| formula | space group | case | method | volume [Å³/atom] | experiment |
|---|---|---|---|---|---|
| brucite MgH2O2 | P-3m1 | - | r2SCAN+D4 | 8 | volume = 8.20 Å³/atom (diffraction) |
| Bi2Pb5O4F8 | P-1, triclinic | - | r2SCAN+rVV10 | 18 | - |
| ordered Ga0.25Al0.75N | P-4m2, tetragonal | +3% strain applied along the [001] axis | SCAN | 11 | - |
| Sn2RbBrF4 | Fmm2, orthorhombic | - | r2SCAN+rVV10 | 21 | - |
| NaPS2 | C2/c, monoclinic | - | HSE06+D3 | 22 | - |
| Rb2CoMnS4 | C2 | - | r²SCAN | 27 | - |
| B2 CuPd | Pm-3m | 1 + 1 superlattice | PBE | 14 | CuPd (Pm-3m): volume = 13.34 Å³/atom (diffraction) |
| Rb3Au3As2 | R-3m | - | r²SCAN | 30 | - |
| rock-salt scandium mononitride | Fm-3m, cubic | - | PBEsol | 11 | volume = 10.94 Å³/atom (diffraction) |
| BaCaH6N2 | Pm, monoclinic | - | r²SCAN | 11 | - |
| zinc-blende gallium(III) nitride | F-43m, cubic | - | GFN1-xTB (tight binding) | 13 | GaN (P63mc): volume = 11.52 Å³/atom (diffraction) |
| Li | Im-3m | -0.75% biaxial strain in the (111) plane | PBEsol | 20 | unstrained Li (Im-3m): volume = 21.61 Å³/atom (293 K, diffraction) |
| Sr2NBr | R-3m | - | r²SCAN | 25 | volume = 24.37 Å³/atom (diffraction) |
| AlSc2FeO6 | P-6m2, hexagonal | - | r2SCAN+U | 11 | - |
| NiCoHfSi2 | I-4m2, tetragonal | - | r²SCAN | 13 | - |
| Sc4C3 | R-3m, rhombohedral | - | PBEsol | 16 | - |
| NiLiB | P6_222, hexagonal | - | PBE | 10 | - |
| AgPd2Ca2 | Immm, orthorhombic | - | r²SCAN | 22 | - |
| BWO | Aea2, orthorhombic | - | r2SCAN+D4 | 14 | Bi2WO6 (Pca21): volume = 13.55 Å³/atom (diffraction) |
| BiTbTe3 | Fddd, orthorhombic | - | r2SCAN+rVV10 | 36 | - |
| K2Tl8Se5 | C2 | - | r2SCAN+rVV10 | 31 | - |
| antifluorite Rb2Se | Fm-3m | - | r2SCAN+rVV10 | 42 | volume = 42.97 Å³/atom (diffraction) |
| half-Heusler NiScSb | - | +1.2% strain applied along the [001] axis | WC | 18 | - |
| lithium metaborate | Pna2_1, orthorhombic | - | PBEsol | 7 | LiBO2 (P21/c): volume = 9.26 Å³/atom (diffraction) |
| cesium hexafluorogermanate | P4_2/mnm, tetragonal | - | r2SCAN+rVV10 | 26 | Cs2GeF6 (Fm-3m): volume = 20.18 Å³/atom (diffraction) |
| Sn3Ni12Te2 | I4mm, tetragonal | - | r²SCAN | 14 | - |
| MnCoRb2O4 | I-4, tetragonal | - | r²SCAN | 16 | - |
| FeMn5Y3 | P1, triclinic | - | r²SCAN | 20 | - |
| pyrochlore Pt2Lu2O7 | - | - | r²SCAN | 12 | - |
| manganese trifluoride | P3_121, trigonal | - | r2SCAN+U | 13 | MnF3 (C2/c): volume = 12.55 Å³/atom (diffraction) |
| CoTcSb2O6 | R3 | - | r²SCAN | 16 | - |
| CsPtH | Cmcm | - | r²SCAN | 26 | - |